With r²SCAN+rVV10, we obtain for InAl3As4 (Pmn21) a cell volume per atom of 23.9 Å³ per atom.
With r²SCAN+rVV10, we obtain for orthorhombic perovskite SRO(010) grown on cubic iron(100) a work of separation W_sep of 4.42 J/m², a shortest nearest-neighbor distance across the interface of 1.86 Å and a contact potential difference Φ(SrRuO3) − Φ(Fe) of 1.13 eV.
Calculations on CsCmSe2 (R-3m) with r²SCAN+rVV10 yield an energy separation to the next valence band of the same spin of 0.02 eV.
With GW (G0W0@r²SCAN), we obtain for MgZnO2 (P4/mmm) a computed direct band gap of 5.041 eV. Experimentally, MgZnO2 (alloy, P63mc) has a band gap of 4.5 eV (film).
With GGA-PBEsol, we obtain for TaRhCoZn (I-4m2) (at 20 GPa) a density of electronic states g(E) within roughly 0.2 eV on either side of the Fermi level of 0.349 states/eV per atom and an average electron speed at the Fermi level of 5.506 10⁵ m/s.
Calculations on Fe substituting for Cu in wurtzstannite Cu2ZnGeS4 (substituted fraction x = 1/8) with GGA-PBEsol yield a computed energy gap between occupied and unoccupied states of 0.029 eV.
Calculations on Rh2Sn3S3 (R-3) with r²SCAN+rVV10 yield a formation energy per atom of -0.66 eV/atom.
With r²SCAN, we obtain for Li3Zn2PtO6 (C2/m) a computed E_gap of 0.00 eV.